Ti-In compound TiIn2 (P4/mmm, no. 123) by DFT (PBE) → D(E) averaged from about 0.4 eV below to about 0.4 eV above E_F 0.761 states/eV per atom, degree of spin polarisation around E_F 2.16 %, maximum site-projected spin moment 0.711 μ_B
BiSbI6 (P312, no. 149), 2D form, N = 2 layers by PET-MAD-S 1.6+D3(BJ) (machine-learned potential) → energy of cleavage 0.19 J m⁻²
tantalum vanadium nitride TaVN (P3m1, no. 156) by DFT (PBEsol) → lowest optical phonon frequency at Γ (imaginary shown as negative) 169.6 1/cm, 300 K lattice-scattering resistivity in the basal plane 15.64 μΩ·cm, e-ph resistivity at 300 K (I ∥ c) 12.87 μΩ·cm, e-ph coupling constant 0.363, electron MFP at 300 K 7.256 nm
potassium silver oxide KAgO (Cmme, no. 67) by r2SCAN+rVV10 → E_f -0.83 eV/atom
Y-Cu compound YCu (Pm-3m, no. 221) by r2SCAN meta-GGA → θ_D from the mean sound velocity 298.9 K; vs measured: YCu (Pnma): Debye temperature 260 K (calorimetric, calorimetry 2-80 K)
Sc2W2AlC2N (P63/mmc, no. 194) by r2SCAN meta-GGA → formation energy E_f of the most favorable swap defect between two different elements 0.74 eV
WMoCSi (P3m1, no. 156) by r2SCAN meta-GGA → 300 K lattice-scattering resistivity in the basal plane 31.82 μΩ·cm, e-ph resistivity at 300 K (I ∥ c) 14.94 μΩ·cm, e-ph coupling constant 0.339, electron MFP at 300 K 7.383 nm
PdS (P42/mmc) by PET-OMAD-S (machine-learned potential) → E_f -0.41 eV/atom; vs measured: PdS (P42/m): formation enthalpy -75 kJ/mol
tetragonal TiSnO3 (P4mm, no. 99) by r2SCAN+rVV10 → VB1–VB2 splitting at the VBM 3.00 eV, minimum CB to CB+1 separation ΔE_min around the CBM 0.92 eV, smallest separation ΔE_min to the next band for near-edge hole states 3.00 eV
zinc-blende GaAs (F-43m), -3% biaxial strain in the (111) plane by MS2 → calculated band gap E_g 1.05 eV; vs measured: unstrained GaAs (zincblende, F-43m): band gap 1.42 eV (297 K, earlier measurement quoted from literature)
cesium lutetium sulfide CsLuS2 (R-3m, no. 166) by r2SCAN+rVV10 → ρ 5.66 g/cm³, energy above the convex hull of competing phases -85 meV/atom, cohesive energy (E_coh) 5.00 eV/atom
Hf4C3N (R-3m), (11-20) surface, 8.2 Å film by DFT (PBEsol) → D(E) averaged from about 0.2 eV below to about 0.2 eV above E_F 0.285 states/eV per atom
mercury zinc sulfide HgZn2S3 (P3m1, no. 156) by DFT (PBEsol) → bulk modulus B_0 70 GPa
CsCl (Pm-3m), -1.5% biaxial strain in the (110) plane by MS2 → lowest optical phonon frequency at Γ (imaginary shown as negative) 88.97 1/cm
NiSi2 (Fm-3m), +1% biaxial strain in the (001) plane by DFT (PBEsol) → calculated band gap E_g 0.00 eV
MoSeTe (R3m) by DFT-LDA → hole conductivity effective mass (directional harmonic mean) 0.946 m₀